{"compound": "YRh3P", "space_group": "I4mm, #107", "method": "PET-OMAD-S (machine-learned potential)", "ΔE_f [eV per atom]": -0.95}
{"compound": "Nb2FeNi3", "space_group": "P63/mmc", "method": "DFT (r2SCAN)", "average spin moment m_s per Fe site including the moments it induces [Bohr magnetons]": 4.06}
{"compound": "wolframite-type NiMoO4", "space_group": "P2/c", "experiment": "band gap = 1.7 eV (polycrystal, 295 K, optical reflectance edge)", "method": "hybrid DFT (HSE06)", "remark": "not the ground state", "calculated energy band gap [eV]": 3.10}
{"compound": "FrK2At3", "space_group": "P-3m1, #164", "method": "r2SCAN+rVV10", "average QTAIM charge of Fr [e]": 0.79, "average QTAIM charge of K [e]": 0.82, "average QTAIM charge of At [e]": -0.81}
{"compound": "Cr7Ga", "space_group": "I4/mmm, #139", "method": "DFT (PBEsol)", "remark": "doubtful", "density [g/cm3]": 7.726, "nearest-neighbor distance averaged over all atoms [Å]": 2.438, "lattice parameter a [Å]": 4.036, "c lattice constant [Å]": 11.45, "average distance from the Cr site to the atoms in its nearest-neighbour shell [Å]": 2.585}
{"compound": "Ag3Mg2F7", "space_group": "I4/mmm, #139", "method": "hybrid DFT (HSE06)", "calculated energy band gap [eV]": 3.60}
{"compound": "La2Ni2In", "space_group": "P4/mbm, #127", "method": "DFT (r2SCAN)", "reflectance at 450 nm [%]": 56, "reflectance at 550 nm [%]": 57, "reflectance at 633 nm [%]": 57, "reflectance at 650 nm [%]": 58}
{"compound": "Au4CuAl", "space_group": "Cmmm, #65", "method": "DFT (PBEsol)", "wavenumber of the lowest-lying optical phonon at the Brillouin zone centre (negative if imaginary) [cm⁻¹]": 66.83, "electron-phonon coupling constant λ": 0.400, "electron mean free path (EMFP) at 300 K [nm]": 11.76}